Laboratory data

| compound | conventional cell volume [Å³], experimental |
|---|---|
| Rb2LiNbS4 (P-1, 32 atoms per cell, diffraction) | 893.2 |
| Th2N2Sb ((Na,Bi)2O2Cl type, I4/mmm, Z = 2) | 222.5 |
| AlAgS2 (I-42d, Z = 4, diffraction) | 332.8 |
| La2Mn3Cu9As7 (P-6, Z = 1, 173 K, diffraction) | 343.8 |
| DyCoSn (Pnma, 12 atoms per cell, diffraction) | 243.1 |
| LaSbSe2O (P4/nmm, Z = 2, powder, X-ray diffraction) | 246.3 |
| CeNi2 (Fd-3m, Z = 8, diffraction) | 380.8 |
| AgInTe2 (chalcopyrite, I-42d, 16 atoms per cell) | 518.8 |
| IrSi3 (D0_18, P63/mmc, Z = 2) | 108.6 |
| C3OF2 (P21/c, 24 atoms per cell, 100 K, diffraction) | 294.4 |
| NaI (Fm-3m, Z = 4) | 274.6 |
| CuBiS2 (Pnma, 16 atoms per cell, diffraction) | 349 |
| ZnO2 (cubic, Pa-3, 12 atoms per cell, X-ray diffraction) | 115.6 |
| C8H7ClFNO (Cc, 76 atoms per cell, 293 K, diffraction) | 842.7 |
| YOCl (tetragonal, PbFCl type, P4/nmm, 6 atoms per cell, single crystal) | 100.9 |
| Sm2SCl4 (C2/c, 28 atoms per cell, diffraction) | 675.6 |
| TmTl (Pm-3m, Z = 1, diffraction) | 49.43 |
| CsCaF3 (perovskite, Pm-3m, Z = 1, cubic or pseudocubic cell) | 92.47 |
| SnH8C4I4 (P-421c, 34 atoms per cell, 298 K, diffraction) | 654.6 |
| NaScSi2O6 (C2/c, 40 atoms per cell, 298 K, diffraction) | 455.2 |
| C19H16N2O4 (P1, 41 atoms per cell, 298 K, diffraction) | 388.8 |
| LaAl3 (hexagonal, Mg3Cd type, P63/mmc, 8 atoms per cell) | 177.2 |
| TbCuSb2 (P4/nmm, Z = 2, diffraction) | 178.7 |
| Ce2O3 (P321, Z = 1, diffraction) | 79.01 |
| HfRuP (ordered Fe2P type, P-62m, 9 atoms per cell) | 133.7 |
| PbAu2 (Fd-3m, 24 atoms per cell, 295 K, powder X-ray diffraction) | 504.4 |
| Mn2O3 (D5_3 (bixbyite type), Ia-3, Z = 16, diffraction) | 841.2 |
| YPd3 (Pm-3m, 4 atoms per cell) | 67.37 |
| LiCaP3O9 (P-1, Z = 2, 296 K, diffraction) | 329.4 |
| LiTiPO5 (Pnma, Z = 4, diffraction) | 341.4 |
| PuAl2 (Cu2Mg type, Fd-3m, 24 atoms per cell, Pu-rich) | 481.5 |
| C3H3O3F4 (C2/c, Z = 8, 293 K, diffraction) | 1150 |